First-principles data

Within optB88-vdW, hexagonal CuDyGe (space group P63mc) is found to have a cell parameter a of 4.252 Å and a lattice parameter c of 7.236 Å. When it is measured, a = 4.231, c = 7.179 Å (polycrystal, 300 K, powder XRD).